Simulation summary

Calculations on the V(Ge)–O(i) pair in zinc-blende Si0.5Ge0.5 (ordered arrangement of the alloy atoms) with DFT-HSE06 (remark: v_Ge–O_i can rearrange into a lower defect; shallow levels aren't counted) yield a highest stable charge of 0 e.
Calculations on a (110)-oriented surface of LaY4As5 [No. 12] (7.8 Å slab) with BLYP yield a surface electron affinity of 2.89 eV.
Calculations on Sr5As4 [No. 64] (300 K) with r2SCAN+rVV10 yield a frequency below which heat is carried in 100 nm grains (50%) of 50 cm-1 and a frequency below which heat is carried in 100 nm grains (90%) of 125 cm-1.
With DFT-r2SCAN, we obtain for Y3Ni2Ga7 [No. 65] a width of hyperbolic range of 0.00 eV and a mean interband ε2 from 800 to 2500 nm of 40.
Calculations on the (112) surface of Zr3SiO8 [I-42m] (ending in 3 O over O and Zr3Si, from the bulk band edges) with DFT-HSE06 yield a surface ionization energy of 9.21 eV.
With r2SCAN with spin–orbit coupling, we obtain for TbAuSn [No. 186] (remark: The undoped crystal's own electrons and holes change the coefficient by 10 μV/K or more up to 10²⁰ per cm³ at 300 K, up to 10²⁰ at 600 K and up to 10²⁰ at 900 K, and the second set's often at heavier doping and lower temperature too. Those values, of which some even have their sign reversed, hang on the overlap, and on giving electrons and holes the same relaxation time. r2SCAN can close a real gap. In the DFT code and without spin-orbit coupling, HSE06 gives these bands no gap) a undoped conductivity over relaxation time (300 K) of 48 ×10¹⁸ per Ω m s, a undoped conductivity over relaxation time (600 K) of 50 ×10¹⁸ per Ω m s and a undoped conductivity over relaxation time (900 K) of 54 ×10¹⁸ per Ω m s.
With DFT-r2SCAN, we obtain for Si–Y–O glass (22.1 at.% Si, 13.5 at.% Y and 64.4 at.% O) (remark: a learned potential made the glass) a static dielectric constant of 8.674.
With r2SCAN with spin–orbit coupling, we obtain for BaAuAs [No. 194] (remark: The undoped crystal's own electrons and holes change the coefficient by 10 μV/K or more up to 10²⁰ per cm³ at 300 K, up to 10²⁰ at 600 K and up to 10²⁰ at 900 K, and the second set's often at heavier doping and lower temperature too. Those values, of which some even have their sign reversed, hang on the overlap, and on giving electrons and holes the same relaxation time. r2SCAN can close a real gap) a undoped conductivity over relaxation time (a, 300 K) of 26 ×10¹⁸ per Ω m s, a undoped conductivity over relaxation time (a, 600 K) of 30 ×10¹⁸ per Ω m s, a undoped conductivity over relaxation time (a, 900 K) of 36 ×10¹⁸ per Ω m s, a undoped conductivity over relaxation time (c, 300 K) of 1.8 ×10¹⁸ per Ω m s, a undoped conductivity over relaxation time (c, 600 K) of 2.2 ×10¹⁸ per Ω m s and a undoped conductivity over relaxation time (c, 900 K) of 3.0 ×10¹⁸ per Ω m s.
With DFT-PBE, we obtain for Ag5IO6 [No. 167] a volume of 14.2 Å³/atom. Experimentally, it has a volume of 13.63 Å³/atom (diffraction).
With r2SCAN+rVV10, we obtain for a (0001)-oriented surface of BaAuSb [No. 194] (terminated by half a layer of Ba, with AuSb beneath) a work function of 1.40 eV.
With DFT-r2SCAN, we obtain for a (110)-oriented surface of Ti4ZnBi2 [No. 140] a work function of 4.67 eV.
With r2SCAN+U, we obtain for Mg2NbMoO6 [R3] a highest phonon frequency of 770 cm-1, a highest longitudinal phonon frequency at gamma of 763 cm-1, a mean phonon frequency of 374 cm-1, a Debye temperature of the mean phonon frequency of 717 K, a widest phonon gap of 97 cm-1 and a zero point energy of 69.5 meV/atom.
Calculations on SC16 GaAs (+3% uniaxial deformation along [001]) with r2SCAN50 yield a volume of 20.8 Å³/atom. Experimentally, unstrained GaAs (F-43m) has a volume of 22.59 Å³/atom (diffraction).
With DFT-PBEsol, we obtain for ordered Ta0.5Nb0.5As0.5P0.5 [No. 25] (-3% isotropic strain within the (001) plane) a lowest optical phonon at the zone centre (negative if imaginary) of 66.44 cm⁻¹.
Calculations on SrPb2MgCl8 [No. 10] with DFT-HSE06 yield a calculated band gap of 4.64 eV.
With DFT-HSE06, we obtain for ordered Zr0.5Ti1.5B [No. 1] (P1 ordered phase, 41% dissimilar pairs) a density of states within about 0.4 eV of the Fermi level of 0.473 states/eV per atom.
With r2SCAN with spin–orbit coupling, we obtain for holes in ordered HgSn0.5Si0.5As2 [No. 82] (remark: The undoped crystal's own electrons and holes change the coefficient by 10 μV/K or more up to 10¹⁹ per cm³ at 300 K, up to 10²⁰ at 600 K and up to 10²⁰ at 900 K, and the second set's often at heavier doping and lower temperature too. Those values, of which some even have their sign reversed, hang on the gap, and on giving electrons and holes the same relaxation time. r2SCAN usually makes a gap too narrow) a highest power factor over relaxation time (with a coefficient of at least 100 microvolt per K, 300 K) of 8.5 ×10¹⁰ W/(m K² s) and a highest power factor over relaxation time (with a coefficient of at least 100 microvolt per K, 600 K) of 30 ×10¹⁰ W/(m K² s).
With r2SCAN+rVV10, we obtain for Ba3Ag2Zn2P4 [No. 164] a rms displacement at 298 K (Ba, c) of 0.094 Å, a rms displacement at 298 K (Ba, perpendicular to c) of 0.093 Å, a rms displacement at 298 K (Ag, c) of 0.104 Å, a rms displacement at 298 K (Ag, perpendicular to c) of 0.093 Å, a rms displacement at 298 K (Zn, c) of 0.098 Å and a rms displacement at 298 K (Zn, perpendicular to c) of 0.122 Å.
Calculations on ZrPtZnIn [F-43m] with DFT-r2SCAN yield a plasma frequency of 5.02 eV, a rms Fermi velocity of 7.13 ×10⁵ m/s and a resistivity times mean free path of 14.1 ×10⁻¹⁶ Ω m².
With r2SCAN+rVV10, we obtain for P63/mmc Co(0001) on Fm-3m Mg2Sn(111) (remark: this method failed a lab check: work of separation) a work of separation of 1.85 J/m².
With DFT-r2SCAN, we obtain for Ti3NiC [No. 63] an absorption of a small sphere in water (400 to 700 nm) of 15 μm²/μm³ and an absorption of a small sphere in water (700 to 1350 nm) of 4.6 μm²/μm³.
Calculations on Cs2LiCl3 [No. 62] with r2SCAN0 yield a calculated band gap of 7.42 eV.
With r2SCAN shifted to the HSE06 gap, we obtain for Co3IrSb12 [No. 148] a calculated onset above band gap of 0.26 eV, an onset of direct absorption at 10 per μm of 1.63 eV, a direct absorption at 589 nm of 44 per μm and an efficiency of an ideal solar cell 0.5 μm thick by direct absorption of 13.4 %.
Calculations on C12H14MnN4O14 [No. 2] (at a pressure of 1 GPa) with r2SCAN+rVV10 yield a magnetic moment of 0.11 μB/atom.
Calculations on Zn3TeS2 [No. 9] with DFT-r2SCAN yield an energy above hull of 42 meV/atom, a cohesive energy of 2.90 eV/atom, a density of 4.82 g/cm³ and a formation energy with spin-orbit coupling of -0.799 eV/atom.
Calculations on holes in BiRhSe [P213] with HSE06 with spin–orbit coupling yield a Seebeck coefficient at 300 K (doping 1e+18 per cm³) of 509 μV/K, a Seebeck coefficient at 300 K (doping 1e+19 per cm³) of 313 μV/K, a Seebeck coefficient at 300 K (doping 1e+20 per cm³) of 137 μV/K and a Seebeck coefficient at 300 K (doping 1e+21 per cm³) of 48 μV/K.
Calculations on Cu2FeAsO6 [No. 1] with r2SCAN+U yield a mean on site force constant (Cu) of 192 N/m, a mean on site force constant (Fe) of 205 N/m, a mean on site force constant (As) of 452 N/m and a mean on site force constant (O) of 210 N/m.
With DFT-r2SCAN, we obtain for PaSc2Co2 [No. 71] a states at the Fermi level per eV per atom of its element (Pa 6d) of 0.77, a states at the Fermi level per eV per atom of its element (Pa 5f) of 0.57, a states at the Fermi level per eV per atom of its element (Sc 3d) of 0.80 and a states at the Fermi level per eV per atom of its element (Co 3d) of 0.55.
Calculations on Sc4Nb2In3C3 [No. 15] with DFT-r2SCAN yield a field gradient Vzz (Nb) of 5.93 ×10²¹ V/m², a field gradient's asymmetry (Nb) of 0.52, a quadrupole coupling size (Nb) of 45.9 MHz and a highest NQR line (Nb) of 7.47 MHz.
Calculations on Y2RuO6 [P21/c] with r2SCAN shifted to the HSE06 gap yield a refractive index at long wavelengths of 2.63, an electronic permittivity of 6.90, a refractive index at 589 nm of 2.97, a birefringence at long wavelengths of 0.309, a birefringence at 589 nm of 0.335 and an onset of direct absorption at 1 per μm of 1.41 eV.
Calculations on Ti2Mo2S5Te3 [P3m1] (+0.75% uniaxial strain along [1-100]) with r2SCAN+D3(BJ) yield a density of states within about 0.4 eV of the Fermi level of 0.396 states/eV per atom, an energy relative to the unstrained cell of 0.266 meV/atom and a uniaxial stress, positive in tension of 0.672 GPa.
With DFT-r2SCAN, we obtain for CsBrF2 [No. 166] a volume of 31.0 Å³/atom.